{"formula": "CuSi4P3", "sg": "Amm2", "xc": "HSE06", "theoretical bandgap [eV]": 0.20}
{"formula": "cesium copper tin telluride (Cs2Cu2SnTe4)", "sg": "C222", "xc": "HSE06", "theoretical bandgap [eV]": 0.83}
{"formula": "B5P3Sb2", "sg": "R3m", "xc": "PBEsol", "theoretical bandgap [eV]": 0.17}
{"formula": "Tm(OH)2Cl", "sg": "P21/m", "xc": "HSE06", "remark": "4f levels left out", "theoretical bandgap [eV]": 6.25}
{"formula": "rock-salt tantalum carbide", "sg": "Fm-3m", "case": "+1.6% equibiaxial strain in (001), other strain components zero", "xc": "PBE", "theoretical bandgap [eV]": 0.00}
{"formula": "geikielite (magnesium titanate)", "sg": "R-3", "xc": "r2SCAN0", "theoretical bandgap [eV]": 6.40, "experiment": "band gap = 3.7 eV (298 K)"}
{"formula": "cubic SbK3", "sg": "Fm-3m", "xc": "PBE", "theoretical bandgap [eV]": 0.66, "experiment": "band gap = 1.4 eV (cubic, p-type photocathode)"}
{"formula": "zinc-blende magnesium oxide", "xc": "HSE06@PBE", "theoretical bandgap [eV]": 5.05, "experiment": "MgO (Fm-3m): band gap = 7.8 eV"}
{"formula": "EuAuCd", "sg": "Pnma", "xc": "PBE", "theoretical bandgap [eV]": 0.00}
{"formula": "copper(I) oxide", "sg": "Pn-3m", "xc": "HSE06", "theoretical bandgap [eV]": 2.06, "experiment": "band gap = 2.0 eV (0 K)"}
{"formula": "Zr4Tc4Si7", "sg": "I4/mmm", "xc": "r2SCAN", "theoretical bandgap [eV]": 0.00}
{"formula": "bismuth pentafluoride", "sg": "Immm", "xc": "r2SCAN+D4", "theoretical bandgap [eV]": 2.84}